crystal  symmetry  case  theory  remark  result  expt.
TaNb₂Fe₈Al  P3m1, no. 156  -  r2SCAN  -  saturation magnetization 1.16 T; spin polarization P at the Fermi energy 28 %  -
ilmenite-type LiNbO3  R-3  Cl on O's site  HSE06  -  (1+/0) donor level above the valence band 4.19 eV; (1+/0) donor level below the conduction band 1.31 eV; (0/1−) acceptor level above the valence band 4.28 eV; (0/1−) acceptor level below the conduction band 1.22 eV  -
C₉H₁₃ClO₄  P2₁, no. 4  -  HSE06  -  theoretical VBM–CBM gap 5.18 eV  -
Pb₂H₃Br  P3̄m1, no. 164  -  revTPSS  -  density of states N(E) averaged over approximately EF ± 0.2 eV 0.015 states/eV per atom  -
Sc₂RuFe  P4/mmm, no. 123  -  PBEsol  -  total magnetic moment per atom 0.31 μB per atom  -
Tl₆MoO₁₂  R3̄, no. 148  -  r2SCAN  -  6s-projected electron count per Tl site in the occupied bands 0.8; occupied Tl 6s band center relative to the valence band maximum -5.12 eV; 6p-projected electron count per Tl site in the occupied bands 0.7; occupied Tl 6p band center relative to the valence band maximum -2.85 eV; 4d-projected electron count per Mo site in the occupied bands 3.3; occupied Mo 4d band center relative to the valence band maximum -3.81 eV  -
Ga₂Te₂S  Cc, no. 9  -  r2SCAN+rVV10  -  average phonon frequency of the Ga atoms 166 cm-1; average phonon frequency of the Te atoms 111 cm-1; average phonon frequency of the S atoms 229 cm-1  -
BiPtAlO6  P-31c  at 600 K  r2SCAN  -  heat-carrier mean free path (median) 39 nm; v_median of heat-carrying phonons 3.1 km/s; median lifetime of the phonons responsible for heat conduction 11 ps  -
PtIr3Ge2  P-6m2  -  BEEF-vdW  -  density of states N(E) averaged over approximately EF ± 0.2 eV 0.443 states/eV per atom  -
dibarium nitride  R3̄m, no. 166  -  r2SCAN+rVV10  -  plasma frequency along the a axis 2.60 eV; unscreened plasma frequency along b 2.60 eV; ωp,c 0.74 eV; largest principal value of the plasma frequency tensor 2.60 eV  -
MgCu₅Al₂  I4₁/amd, no. 141  -  r2SCAN  -  magnitude of the Al quadrupole coupling constant 0.984 MHz; position of the highest-frequency peak in the aluminum NQR spectrum 0.272 MHz  -
a-Sn₀.₇Si₀.₃Ox  -  -  r2SCAN+rVV10  a learned potential made the glass  density (d) 5.284 g/cm^3; Young's modulus 99.197 GPa; average cation coordination number 5.210; bond length averaged over all bonds 1.959 Å; formation energy -2.050 eV per atom  -
gamma-magnesium orthogermanate  -  -  r2SCAN  -  separation between the STH level and the top of the valence band 1.87 eV; self-trapping energy for holes 0.64 eV; O-site self-trapped hole (STH) level above the valence band edge 1.87 eV  -
zinc monosulfide  P3m1, no. 156  -  r2SCAN  signs depend on the cell's orientation  piezoelectric coefficient e15 -0.09 C m⁻²; piezoelectric coefficient e22 0.00 C m⁻²; piezoelectric coefficient e31 -0.11 C m⁻²; piezoelectric coefficient e33 0.16 C m⁻²  -
molybdenum(IV) telluride  P6̄m2, no. 187  -  r2SCAN and r2SCAN+rVV10  -  refractive index for light polarized perpendicular to the c axis 4.325; n (E ∥ c) 2.850  MoTe2 (2H, P63/mmc): refractive index 4.84 (at 1550 nm, in the basal plane, spectroscopic ellipsometry), refractive index 3.3 (at 1550 nm, along c, spectroscopic ellipsometry)
PbB2O3F2  P31m  -  r2SCAN  -  2p-projected electron count per O site in the occupied bands 4.9; occupied O 2p band center relative to the valence band maximum -2.82 eV; 2p-projected electron count per F site in the occupied bands 5.5; occupied F 2p band center relative to the valence band maximum -3.79 eV  -
orthorhombic holmium manganite  -  -  r2SCAN+U  -  effective electron mass in the b direction 0.74 m_e; electron effective mass along [001] 3.3 m_e; electron effective mass along [100] 3.6 m_e  -
LiMgCuSn  F4̄3m, no. 216  -  PBEsol  -  density of states N(E) averaged over approximately EF ± 0.2 eV 0.176 states/eV per atom; mean Fermi velocity ⟨vF⟩ 8.230 10⁵ m/s; G_Hill 32.55 GPa; Young's modulus E in the Hill approximation 83.49 GPa; single-crystal elastic constant C11 83.75 GPa; single-crystal elastic constant C12 54.05 GPa  -
Pd6Al  R-3m  -  r2SCAN  -  V/N 14.8 Å^3/atom  -
InNbWO₆  Ima2, no. 46  -  r2SCAN+U  -  theoretical density 5.68 g/cm^3; signed distance to the hull of all other phases (positive above) 78 meV per atom  -
Ti₂NbP  Pnma, no. 62  -  r2SCAN  -  reflectance at a wavelength of 450 nm 56 %; reflectance at a wavelength of 550 nm 55 %; reflectance at a wavelength of 633 nm 56 %; reflectance at a wavelength of 650 nm 57 %  -
UFe₂P₂  I4/mmm, no. 139  cobalt incorporated on the iron sublattice, site fraction 1/10  r2SCAN  doubtful  ΔE_sub -0.39 eV  -
Al₂SbBi  R3̄m, no. 166  -  optB88-vdW  doubtful: it includes the strain energy of another functional's geometry  formation energy from the elements 0.06 eV per atom  -
Sc2GaVO6  R3  -  r2SCAN+U  -  K/G 5.10; longitudinal acoustic velocity 7.25 km/s; transverse speed of sound 2.86 km/s; mean sound velocity vm 3.24 km/s; ΘD 437 K; minimal lattice thermal conductivity (k_min) 1.5 W/(m K)  -